[measured] GaBr3 (P21/c, 16 atoms per cell, diffraction): unit cell volume = 524.2 Å³